Q: What does r²SCAN give for Dy2Al3Si2 [C2/m]?
A: The Dy 5d partial density of states at the Fermi level per eV per Dy atom is 0.44, the Al 3p partial density of states at the Fermi level per eV per Al atom is 0.16 and the Si 3p partial density of states at the Fermi level per eV per Si atom is 0.15.

Task: estimate the r2SCAN's bands fitted to HSE06's (with spin-orbit coupling) result for Al2GaN3 [Cm].
Answer: E_CBM − E_VBM of the bands used (HSE06+SOC) 4.68 eV

Task: estimate the r²SCAN result for F2Mg3O4Si [Pnma].
Answer: Fröhlich polaron constant α of conduction electrons 2.25, electron polaron binding energy E_p 183 meV, polaron mass for electrons 0.71 mₑ, hole Fröhlich coupling constant 6.26 and averaged LO-phonon energy E_LO 79 meV

Q: What does r2SCAN+rVV10 give for C21H16N2 [P-1]?
A: The E above hull is 196 meV/atom, the atomisation energy per atom is 5.32 eV/atom and the ρ is 1.35 g cm⁻³.

Q: What does r2SCAN+rVV10 give for K3NaS2 [Ibam]?
A: The energy spacing of the two uppermost valence bands is 0.00 eV.

Q: What does r²SCAN give for Au2CuTaTe4 [P31]?
A: The lattice thermal conductivity along the most conductive direction at 300 K (BTE, r2SCAN) is 1.57 W/m-K.

Q: What does r²SCAN give for MoO3 [Pna21] (remark: signs depend on the cell's orientation)?
A: The electronic part of the linear electro-optic coefficient r33 is 1.04 pm/V, the electronic part of the linear electro-optic coefficient r13 is -0.13 pm/V, the electronic part of the linear electro-optic coefficient r23 is -0.34 pm/V, the electronic part of the linear electro-optic coefficient r42 is -0.25 pm/V and the electronic part of the linear electro-optic coefficient r51 is -0.08 pm/V.

Q: What does r2SCAN+U give for Ba2UCmO6 [Fm-3m] (remark: One compound that might be among its lowest competing phases, Ba17U11O42 (from the Materials Project, space group P-1, with 70 atoms in its primitive cell), went uncalculated, so the energy above the hull may be too low)?
A: The E above hull is 0.0 meV/atom.

Q: What does r²SCAN give for Mg2PPd3 [R-3m]?
A: The Im ε_inter at ħω = 0.5 eV is 24, the Im ε_inter at ħω = 0.75 eV is 17, the Im ε_inter at ħω = 1 eV is 19, the Im ε_inter at ħω = 1.25 eV is 22, the Im ε_inter at ħω = 1.5 eV is 27 and the Im ε_inter at ħω = 2 eV is 17.

Q: What does r²SCAN give for the (111) surface of Au2P3 [C2/m] (ending in Au over P)?
A: The vacuum work function is 5.05 eV.

Q: What does r2SCAN+rVV10 give for BiInS2Se [P21/m] (T/K = 300)?
A: The median group velocity v_g of the heat carriers in the direction of maximum thermal conductivity is 1.2 km/s and the median heat-carrier lifetime in the most thermally conductive direction is 6.0 ps.

Q: What does r2SCAN+rVV10 give for Ba3MnS6U [R-3c] (T/K = 300)?
A: The third-order force as a percentage of the second-order force for classical thermal displacements is 18, the percentage share of four-phonon interactions in the scattering of heat-conducting phonons is 4 and the coherence contribution to lattice thermal conductivity in percent is 11.

Task: estimate the r²SCAN result for CoNi14V [Amm2].
Answer: V/N 10.7 Å^3/atom

Q: What does HSE06 with spin–orbit coupling give for valence-band holes in chalcopyrite BeP2Sn?
A: The thermoelectric power at 600 K and a carrier density of 1e+18 cm⁻³ is 579 uV/K, the thermoelectric power at 600 K and a carrier density of 1e+19 cm⁻³ is 383 uV/K, the thermoelectric power at 600 K and a carrier density of 1e+20 cm⁻³ is 205 uV/K and the thermoelectric power at 600 K and a carrier density of 1e+21 cm⁻³ is 76 uV/K.

Task: estimate the r2SCAN+rVV10 with HSE06 band edges result for P-4m2 InGaAs2(112) [zincblende (110)] on F-43m AlAs(110) (remark: not checked against measurements).
Answer: valence-band offset (InGaAs2 minus AlAs) 0.74 eV and conduction-band offset (InGaAs2 minus AlAs) -0.68 eV

Q: What does r²SCAN give for inverse spinel copper ferrite [Imma]?
A: The signed distance to the hull of all other phases (positive above) is 28 meV/atom.